Computed values

compound  space group  case  observed  method  remark  result
SnGeMoO6  P4_2nm, tetragonal  -  -  r2SCAN  -  Weiss temperature -73 K
L21 Mn2VGa  -  -  a = 5.914 Å (polycrystal, powder XRD)  vdW-DF2  -  cell length a 5.928 angstrom
Ba2In2O5 (barium indium oxide)  P4/mmm, tetragonal  hole carriers  -  HSE06 + spin-orbit coupling  -  S (300 K, doping 1e+18 cm⁻³) 582 μV/K; S (300 K, doping 1e+19 cm⁻³) 384 μV/K; S (300 K, doping 1e+20 cm⁻³) 191 μV/K; S (300 K, doping 1e+21 cm⁻³) 49 μV/K
RbMgCl3 (rubidium magnesium trichloride)  P6_3/mmc, hexagonal  -  -  HSE06  -  calculated lowest direct bandgap 6.45 eV; calculated band gap in the presence of spin-orbit coupling 6.45 eV
Y2Rh5InAl2  P4/mbm, tetragonal  -  -  r2SCAN  -  ratio of absorption cross-section to particle volume for a small sphere suspended in water at wavelengths of 400 to 700 nm 20 μm²/μm³; ratio of absorption cross-section to particle volume for a small sphere suspended in water at wavelengths of 700 to 1350 nm 4.5 μm²/μm³
ZnGeO3 (zinc metagermanate)  Amm2, orthorhombic  uniaxially strained by +0.8% along [010]  -  rigid-ion Morse (force field)  -  atomic volume 14.0 Å^3/atom
K3Sc2SbTe6  C2/m, monoclinic  -  -  r2SCAN+rVV10  -  hole effective mass along [100] 0.62 mₑ; effective hole mass parallel to b 0.74 mₑ; out-of-plane hole effective mass (⊥ ab) 14 mₑ
Zr2TiC3  P-3m1, trigonal  -  -  r2SCAN  -  shear modulus 171.9 GPa; Young's modulus E 415 GPa
YNiAl4  Cmcm, orthorhombic  -  -  r2SCAN  -  interband imaginary permittivity ε″ at 0.5 eV 56; interband imaginary permittivity ε″ at 0.75 eV 46; interband imaginary permittivity ε″ at 1 eV 33; interband imaginary permittivity ε″ at 1.25 eV 31; interband imaginary permittivity ε″ at 1.5 eV 29; interband imaginary permittivity ε″ at 2 eV 23
Ca4MgPd5  P4/mmm, tetragonal  -  -  r2SCAN  -  real part of the dielectric function at 633 nm -11; absorptive part ε2 of the complex permittivity for 633 nm light 7.9
ZrSi/H-terminated diamond(111) contact  -  -  -  r2SCAN with HSE06 band edges  this method failed its lab check  n-type barrier height 4.12 eV; p-type barrier height 1.17 eV
anatase-type ZrO2  I41/amd  -  -  r2SCAN shifted to the HSE06 gap  -  photon energy at which the direct absorption coefficient reaches 1 μm⁻¹ 5.78 eV; calculated blueshift of the absorption onset from the bandgap 0.23 eV; photon energy at which the direct absorption coefficient reaches 10 μm⁻¹ 6.07 eV; 589 nm absorption coefficient due to k-conserving transitions 0.00 per μm; ideal solar cell efficiency η (thickness L = 0.5 μm, direct absorption) 0.0 %
Zn3WN4  I-42m, tetragonal  -  -  r2SCAN  signs depend on the cell's orientation  d14 coefficient -3.5 pC/N; d36 coefficient -4.2 pC/N
BaCuMnSe3  P2_1/m, monoclinic  -  -  r2SCAN  -  magnetic moment at the Cu site -0.08 μ_B; magnetic moment at the Mn site 4.02 μ_B
C13H14N2O3  P-1, triclinic  -  -  r2SCAN+rVV10  -  electron occupation of the 2p subshell per carbon atom 2.7; DOS-weighted average of E − E_VBM over occupied C 2p states -5.83 eV; electron occupation of the 1s subshell per hydrogen atom 0.7; DOS-weighted average of E − E_VBM over occupied H 1s states -6.27 eV; electron occupation of the 2p subshell per oxygen atom 4.3; DOS-weighted average of E − E_VBM over occupied O 2p states -5.02 eV
non-crystalline Al0.77Y0.12K0.11O1.39  -  -  -  r2SCAN+rVV10  a learned potential made the glass  specific heat capacity in the harmonic approximation at 500 K 0.873 kJ/(kg K); specific heat capacity in the harmonic approximation at 600 K 0.914 kJ/(kg K)
Tl2NpI4Br2  C2/m, monoclinic  -  -  r2SCAN+U  -  E_hull 38 meV atom⁻¹; D_calc 5.81 g cm⁻³
Sc2OBr3  C2/m, monoclinic  -  -  r2SCAN+rVV10 shifted to the HSE06 gap  -  calculated blueshift of the absorption onset from the bandgap 0.27 eV; photon energy at which the direct absorption coefficient reaches 10 μm⁻¹ 1.70 eV; ideal solar cell efficiency η (thickness L = 0.5 μm, direct absorption) 23.8 %
CoSb2-type iridium dinitride  -  P on the N site (site 1 of 2), 1 of 32 replaced  -  PET-OMat-S (machine-learned potential)  doubtful: the cell isn't fully relaxed  ΔE_sub -0.34 eV
EuLuCuTe3  Cmcm  -  -  r2SCAN+rVV10  -  atomic volume 27.9 Å^3/atom
NiCo(TeO3)2  C2, monoclinic  temp. 300 K  -  r2SCAN+U  -  median group velocity of heat-carrying phonons along the direction of highest thermal conductivity 1.8 km s⁻¹; median lifetime of heat-carrying phonons along the direction of highest thermal conductivity 7.9 ps
ScPdAs2  P4/nmm, tetragonal  -  -  PBEsol  -  elastic modulus C33 157.8 GPa; elastic modulus C44 49.53 GPa; polycrystalline Poisson's ratio ν (Hill average) 0.314; longitudinal acoustic velocity (polycrystalline average) 4.770 km s⁻¹; transverse wave speed cT in a polycrystalline solid 2.483 km s⁻¹; θD from the mean sound velocity 321.1 K
GeSi5C5Sn  P3m1, trigonal  under biaxial strain of +0.8% in the (0001) plane  -  PBEsol  -  minimum optical phonon frequency ω_min at the Γ point (imaginary modes negative) 67.19 cm⁻¹
NbPS  Immm, orthorhombic  -  superconducting temperature 12 K  anisotropic Eliashberg theory in r2SCAN  -  superconducting transition temperature from anisotropic Eliashberg theory with the r2SCAN functional 5.6 K
BiPtSe  P213  -  -  r2SCAN  -  wavelength of the reflectance dip 480 nm; reflectance R(λ_dip) 46 %
CaLa2Ta2N6  I4/mmm  -  -  HSE06 + spin-orbit coupling  -  thermopower S (undoped, T = 600 K) -379 μV/K; thermopower S (undoped, T = 900 K) -249 μV/K
MgAl2H8 (magnesium aluminium hydride)  P-3m1, trigonal  -  -  r2SCAN+rVV10 shifted to the HSE06 gap  -  index of refraction at 589 nm for light polarized perpendicular to the c-axis 1.72; refractive index nc at 589 nm 1.70
Mg2LaHgP3  P6_3/mmc, hexagonal  -  -  PBEsol  -  atomic volume 23.5 Å^3/atom
InAl3Te4  P6_3mc, hexagonal  -  -  r2SCAN + spin-orbit coupling  The undoped crystal's own electrons and holes change the coefficient by 10 μV/K or more up to 10¹⁸ per cm³ at 900 K, and the second set's often at heavier doping and lower temperature too. Those values hang on the gap, and on giving electrons and holes the same relaxation time. r2SCAN usually makes a gap too narrow. HSE06 gives these bands a gap of 1.27 eV  S (undoped, τ ∝ 1/DOS, 600 K) 628 μV/K; S (undoped, τ ∝ 1/DOS, 900 K) 421 μV/K
Y2RhPtIn4  Amm2, orthorhombic  -  -  r2SCAN  -  reflectivity at 450 nm 50 %; reflectivity at 550 nm 50 %; reflectivity at 633 nm 53 %; reflectivity at 650 nm 54 %
Cu3VSe4(100) on a tetragonal HfO2(001) substrate  -  -  -  r2SCAN+rVV10  -  shortest interatomic distance across the interface 1.89 angstrom
CaMg2  P6_3/mmc, hexagonal  -  volume 28.74 Å³/atom (293 K, diffraction)  rev-vdW-DF2  -  atomic volume 27.8 Å^3/atom